DFT results

LDA run on ordered In0.4Ga0.4Al0.2As (R3m), on the lattice of In2Ga2AlP5 finished: calculated smallest valence-to-conduction band gap at the same k-point = 0.390 eV
DD-RSH-CAM run on PdO2 (R-3m), on the lattice of NiO2 finished: calculated smallest valence-to-conduction band gap at the same k-point = 3.781 eV
N12-SX run on ordered CsMg0.5Zn0.5P (P-4m2) finished: calculated smallest valence-to-conduction band gap at the same k-point = 1.525 eV
HSE06 run on NaBiTi2O6 (P4mm) finished: calculated smallest valence-to-conduction band gap at the same k-point = 4.200 eV [experimental value: NaBiTi2O6 (alloy, R3c): band gap = 3.26 eV (diffuse reflectance)]
HSE06 run on ordered Si0.5Ge0.5 (P3m1) finished: calculated smallest valence-to-conduction band gap at the same k-point = 1.491 eV
HSE06 run on Ge2STe (Cm), +0.5% biaxial strain in the (001) plane finished: calculated smallest valence-to-conduction band gap at the same k-point = 1.116 eV, strain energy per atom = 0.206 meV per atom, average of the two in-plane principal stresses (tension taken as positive) = 0.268 GPa
PBE0-1/3 run on Ag2ZnPbS4 (I-4) finished: calculated smallest valence-to-conduction band gap at the same k-point = 2.134 eV
DD-r2SCANH+SOC run on Sn3Pb5O12 (P1), +1% biaxial strain in the (001) plane, other dimensions held finished: calculated smallest valence-to-conduction band gap at the same k-point = 2.086 eV
PBE0 run on ordered In0.25Ga0.25Al0.5N (R3m) finished: calculated smallest valence-to-conduction band gap at the same k-point = 2.899 eV
r2SCANh+SOC run on ordered Sr0.25Ca0.75Te0.5S0.5 (Cmmm), +1.5% biaxial strain in the (001) plane, other dimensions held finished: calculated smallest valence-to-conduction band gap at the same k-point = 2.681 eV
mBJ run on MnO3Cl (Cmc21), at 2 GPa finished: calculated smallest valence-to-conduction band gap at the same k-point = 2.326 eV
HSE06+D3 run on C3Te8 (P-1), at 1 GPa finished: calculated smallest valence-to-conduction band gap at the same k-point = 0.925 eV